DFT results

According to r2SCAN+U, Mn4Sr7O15 (space group P21/c, #14) has a ΔHf of -2.71 eV atom⁻¹. At the r2SCAN+rVV10 level, CuLuCsTe3 (space group P21/m, #11) shows a ΔHf of -1.05 eV atom⁻¹. According to r2SCAN+rVV10, NH3OF4 (space group P1, #1) has a ΔHf of -1.30 eV atom⁻¹. According to r2SCAN+D3(BJ), SiGeTe2I2 (space group P-1, #2) has a ΔHf of -0.30 eV atom⁻¹. According to SG4, Cu3AuPd (space group C2/c, #15) (remark: doubtful: it includes the strain energy of another functional's geometry) has a ΔHf of -0.10 eV atom⁻¹. At the PET-OMAD-S (machine-learned potential) level, ordered Cd0.75Hg0.25S (space group Pmn21, #31) shows a ΔHf of -0.52 eV atom⁻¹. At the PBEsol level, AgAuZr2 (space group P4mm, #99) shows a ΔHf of -0.37 eV atom⁻¹. According to r2SCAN+rVV10, Na2ScPuTe4 (space group P2/m) has a ΔHf of -1.37 eV atom⁻¹. Experiment gives Sr2SiO4 (Pnma) a formation enthalpy of -2270.5 kJ/mol, or -3.3617 eV/atom (298 K). According to r2SCAN, alpha'-Sr2SiO4 (space group Pnma) has a ΔHf of -3.29 eV atom⁻¹. At the r2SCAN+D4 level, Mo4Y2O15 (space group P21/c, #14) shows a ΔHf of -2.63 eV atom⁻¹. According to mBEEF, HgBa2O2Br2 (space group C2/m, #12) (remark: doubtful: it includes the strain energy of another functional's geometry) has a ΔHf of -2.26 eV atom⁻¹. According to r2SCAN, Ni12Fe3W (space group P4/mmm, #123) has a ΔHf of -0.08 eV atom⁻¹. When Zn2BO4H (P21) is measured, the formation enthalpy is -3030 kJ/mol for Zn4B2H2O8 (powder, solution calorimetry in hydrochloric acid). At the r2SCAN level, Zn2BO4H (space group P21, #4) shows a ΔHf of -1.84 eV atom⁻¹. According to r2SCAN, TiZr2N3 (space group Immm, #71) has a ΔHf of -1.89 eV atom⁻¹. According to HSE06, RhPtMnTa (space group I-4m2, #119) has a ΔHf of -0.73 eV atom⁻¹. Experiment gives MoCo3 (P63/mmc) a formation enthalpy of -21.2 kJ/mol, or -0.05493 eV/atom (298 K, solid-electrolyte emf data). According to SevenNet-0 (machine-learned potential), MoCo3 (space group I4/mmm) has a ΔHf of -0.12 eV atom⁻¹. At the r2SCAN level, KSb3O4Cl2 (space group Amm2) shows a ΔHf of -1.50 eV atom⁻¹. At the r2SCAN level, K3ScF6 (space group P21/c) shows a ΔHf of -3.57 eV atom⁻¹. According to r2SCAN, SnBa4Cl10 (space group I4/m, #87) has a ΔHf of -2.55 eV atom⁻¹. According to r2SCAN, Mn6V3C (space group I4/mmm, #139) has a ΔHf of -0.18 eV atom⁻¹. At the HSE06+D3 level, W2Ga16O24Se3S (space group Pm, #6) shows a ΔHf of -1.81 eV atom⁻¹. According to r2SCAN, GdLa2Si2 (space group P4/mbm, #127) has a ΔHf of -0.74 eV atom⁻¹. At the PBEsol level, AgWHf2 (space group P4/mmm, #123) shows a ΔHf of -0.03 eV atom⁻¹. According to r2SCAN, Y2Co2Ru (space group C2/c) has a ΔHf of -0.19 eV atom⁻¹.